DFT results

LuNiSb(110) with a GeSe(001) overlayer by r2SCAN+rVV10 with HSE06 band edges -> VBO (GeSe relative to LuNiSb) -0.83 eV, CBO (GeSe relative to LuNiSb) 0.16 eV
AgGa (P6₃/mmc, no. 194) by the learned potential PET-MAD, at its own relaxed structure and not DFT's -> mean atomic volume of the MLFF-optimized structure 19.26 A^3/atom, formation energy ΔE_f with structures relaxed and evaluated by a machine-learned interatomic potential 0.162 eV/atom, MLIP energy above competing phases (MLIP-relaxed structures) 168 meV/atom [lab value: AgGa (Pm-3m): volume 15.94 Å³/atom (diffraction)]
BaSrZnWO₆ (F4̄3m, no. 216) by r2SCAN -> 2p-projected electron count per O site in the occupied bands 5.1, oxygen 2p band centre (filled states only, valence band top at zero) -2.17 eV
CuScSnS₃ (Cmc2₁, no. 36) by r2SCAN shifted to the HSE06 gap -> theoretical absorption edge offset above E_g 0.22 eV, energy at which direct absorption first reaches 10 per micrometre 2.81 eV, α at 589 nm (direct transitions only) 0.00 per μm, ideal solar conversion efficiency of a 0.5 micron thick PV cell without phonon-assisted absorption 15.9 %
UPS (P4/nmm) by r2SCAN -> sulfur 3p band centre (filled states only, Fermi level at zero) -3.99 eV
Ba2MgB2S6 (C2/m), (001) surface, ending in Ba over 2 S by r2SCAN -> E_surf 0.2 J/m²
ferroelectric orthorhombic hafnia, F-Zr pair (F_O–Zr_Hf) by PBE0 -> donor level (0/+1) above E_v 5.72 eV
Ba₂Cu₂STeSe (Cm, no. 8), +2% biaxial strain in the (001) plane by PBEsol -> lowest optical-branch frequency at the BZ center (negative for an imaginary mode) 38.50 cm⁻¹
V2TeSe3 (Pm) by r2SCAN+rVV10 -> V 3d projected DOS at the Fermi level (states/eV per V atom) 0.76, Te 5s projected DOS at the Fermi level (states/eV per Te atom) 0.009, Te 5p projected DOS at the Fermi level (states/eV per Te atom) 0.30, Se 4p projected DOS at the Fermi level (states/eV per Se atom) 0.18
Li₂SiTe₃ (Cmc2₁, no. 36) by r2SCAN+rVV10 -> mean atomic volume 29 A^3/atom
CsTl₂YF₆ (R3̄, no. 148) by r2SCAN -> E_above_hull 49 meV/atom, atomisation energy per atom 4.53 eV/atom, density ρ 5.54 g/cm^3, energy of formation including the spin-orbit interaction -3.063 eV/atom
Sr₂IrP (P2₁/m, no. 11) by r2SCAN+rVV10 -> EFG tensor eigenvalue V_zz for P -2.65 ×10²¹ V/m², EFG asymmetry (P) 0.47
Ti₅Co₄In (P4/mmm, no. 123) by r2SCAN -> formation enthalpy -0.4 eV/atom
demicheleite-(Br) (bismuth sulfobromide) (Pnma, no. 62) by r2SCAN+rVV10, corrected for spin-orbit coupling -> theoretical direct band gap 1.71 eV [lab value: BiSBr (Pnma): smallest direct gap 2.25 eV (nanostructure, optical absorption)]
MnIrP (Pnma) by r2SCAN (remark: metallic, and in good metals electrons carry most of the heat) -> B/G 2.90, longitudinal elastic wave velocity (v_l) 4.66 km s⁻¹, speed of sound (transverse waves) 2.27 km s⁻¹, Debye velocity 2.55 km s⁻¹, Debye temperature 317 K, κ_L,min 0.89 W/m·K
MnVO(PO₄) (P1̄, no. 2) by r2SCAN+U -> V NQCC (absolute value) 6.93 MHz, highest zero-field quadrupole resonance frequency of the V nuclei 1.48 MHz, EFG tensor eigenvalue V_zz for P 0.55 ×10²¹ V/m², EFG asymmetry (P) 0.51